Calculated properties

| Compound | Symmetry | System | experimental value | Functional | Remark | Result |
|---|---|---|---|---|---|---|
| HfTi2NbN4 | P-6m2 | - | - | DFT-PBEsol | - | density of states within about 0.2 eV of the Fermi level 0.420 states/eV per atom; shear modulus (Hill average) 161.8 GPa; Young's modulus (Hill average) 410.6 GPa; elastic constant C11 556.8 GPa; elastic constant C12 167.6 GPa; elastic constant C13 151.7 GPa |
| Si2CN2H2 | Cmc21 | - | - | DFT-r2SCAN | - | energy of formation -0.74 eV per atom |
| T2-MgAl2C2 | P-3m1 | - | - | DFT-PBEsol | - | computed band gap 1.65 eV |
| Sr2CdBr6 | R-3m | - | - | vdW-DF3-opt2 | - | energy of formation -1.69 eV per atom |
| HfTiC | R3m | - | - | DFT-PBEsol | without LO-TO splitting | top optical phonon 616 cm⁻¹ |
| SrI2 | Pnma | - | - | DFT-HSE06 | - | computed least direct gap 4.70 eV |
| TaMoN2 | P-6m2 | - | - | DFT-r2SCAN | without LO-TO splitting | top optical phonon 590 cm⁻¹ |
| magnesium monoxide | - | under biaxial strain of +1% in the (111) plane | - | rigid-ion Morse (force field) | - | energy relative to the unstrained cell 1.995 meV/atom; mean in-plane stress, positive in tension 3.300 GPa |
| ZrTi2N3 | P-3m1 | - | - | DFT-PBEsol | - | volume 10.1 Å³ per atom |
| LuRuO4 | P21212 | - | - | DFT-r2SCAN | - | largest atomic moment 1.41 μB; magnetisation 0.00 T; lead of parallel spins over the best other order -128 meV per magnetic atom |
| TlAlSe2 | I4/mcm | - | - | DFT-r2SCAN | - | net moment 0.00 μB per atom |
| HfZr2CN2 | P3m1 | - | - | DFT-PBEsol | - | lowest optical phonon at the zone centre (negative if imaginary) 125.6 cm⁻¹; resistivity from phonons at 300 K (in the basal plane) 13.70 μΩ cm; resistivity from phonons at 300 K (along c) 13.72 μΩ cm; electron-phonon coupling constant λ 0.585; electrons' mean free path at 300 K 6.834 nm |
| CsCl-type MgY | - | +2.4% strain applied along the [110] axis | - | DFT-r2SCAN | - | density of states within about 0.2 eV of the Fermi level 1.123 states/eV per atom; mean Fermi velocity 3.350 10⁵ m/s; energy relative to the unstrained cell 3.310 meV/atom; uniaxial stress, positive in tension 1.663 GPa |
| LiRu3Al4 | Pmmm | - | - | DFT-r2SCAN | - | net moment 0.00 μB per atom |
| K5NaTe3 | P-62m | - | - | HSE06@PBE | - | computed band gap 1.76 eV |
| GaAlO3 | R3m | - | GaAlO3 (alloy, R-3c): band gap = 6.45 eV (film, XPS energy-loss onset) | r2SCAN+D3(BJ) | - | computed band gap 2.57 eV |
| Li2MoO3(TeO3) | P-3 | - | - | DFT-HSE06 | - | computed least direct gap 4.69 eV |
| Li3Ag9Au4Te8 | C2 | - | - | r2SCAN+rVV10 | - | Young's modulus 37 GPa |
| HB4O5F3 | P21 | - | - | DFT-HSE06 | - | computed least direct gap 10.11 eV |
| platinic iodide | P3121 | - | PtI4 (phase not stated): formation enthalpy = -72.8 kJ/mol (298 K) | r2SCAN+rVV10 | - | energy of formation -0.12 eV per atom |
| Cs3TlF4 | I4/mmm | - | - | r2SCAN+rVV10 | - | density 5.64 g/cm³; energy above competing phases 29 meV/atom; cohesive energy 3.66 eV/atom |
| RbScO2 | P63/mmc | - | - | r2SCAN+rVV10 | - | density 4.67 g/cm³; cohesive energy 5.69 eV/atom |
| Cd(OH)F·H2O | Cm | - | - | DFT-HSE06 | - | computed least direct gap 4.47 eV |
| La3NbSb5 | P63/mcm | - | - | r2SCAN+rVV10 | - | volume 27.6 Å³ per atom |